{"compound": "AmBi", "space_group": "R-3m", "method": "DFT (LDA)", "volume [Å³ per atom]": 31}
{"compound": "Zn3Au2Ni", "space_group": "No. 123", "method": "DFT (r2SCAN)", "volume [Å³ per atom]": 14}
{"compound": "A-site-ordered perovskite strontium copper titanate", "method": "DFT (r2SCAN)", "volume [Å³ per atom]": 10}
{"compound": "WNb2", "space_group": "No. 139", "method": "DFT (PBEsol)", "volume [Å³ per atom]": 17}
{"compound": "MoMg3N3", "space_group": "No. 63", "system": "(001) in-plane biaxial strain of +1.6%", "method": "r²SCAN-L", "volume [Å³ per atom]": 12}
{"compound": "C3H8CuN2O4", "space_group": "No. 14", "method": "r²SCAN+rVV10", "volume [Å³ per atom]": 8, "experiment": "volume = 8.81 Å³/atom (100 K, diffraction)"}
{"compound": "AcAs2O6Cl", "space_group": "No. 15", "method": "DFT (r2SCAN)", "volume [Å³ per atom]": 19}
{"compound": "SrNi2As2", "space_group": "I4/mmm", "system": "+3% biaxial strain in the (100) plane", "method": "MACE-MPA-0 (machine-learned potential)", "volume [Å³ per atom]": 19}